Q: What does r²SCAN+U+rVV10 give for Fe₂AgTlBr₈ (space group C2/m)?
A: The cell volume per atom is 32.1 Å³ per atom.

In the lab, GaAs (F-43m) shows a volume of 22.59 Å³/atom (diffraction).
Task: estimate the r2SCAN result for WZ gallium(III) arsenide.
Answer: cell volume per atom 22.8 Å³ per atom